DFT results

Calculations on tetragonal NbRu with GGA-PBE yield a volume per atom of 16.0 Å³/atom. In experiments on it, the volume is 15.88 Å³/atom (diffraction).
Calculations on K2Mn3Br8 (R-3m, rhombohedral) with r²SCAN+U+rVV10 yield a volume per atom of 31.1 Å³/atom.
With r²SCAN+U, we obtain for spinel NiFe2O4 (Fd-3m) a volume per atom of 10.8 Å³/atom.
With r²SCAN+rVV10, we obtain for Rb2PbSb4Te8 (P2/m) a volume per atom of 35.9 Å³/atom.
Calculations on PbTeO3 (P21/m, monoclinic) with rev-vdW-DF2 yield a volume per atom of 17.2 Å³/atom. Measurements on PbTeO3 (C2/c) find a volume of 17.46 Å³/atom (295 K, diffraction).
Calculations on Pt2Al3 (P-3m1, trigonal) (-0.5% uniaxial strain along [0001]) with r²SCAN yield a volume per atom of 15.9 Å³/atom.
With r²SCAN, we obtain for MgPt3 (Pm-3m, cubic) a volume per atom of 15.3 Å³/atom. As measured, MgPt3 (P4/mmm) has a volume of 14.00 Å³/atom (diffraction).
With SevenNet-l3i5 (machine-learned potential), we obtain for Li (Fm-3m) a volume per atom of 20.1 Å³/atom. Experiment gives it a volume of 21.35 Å³/atom (diffraction).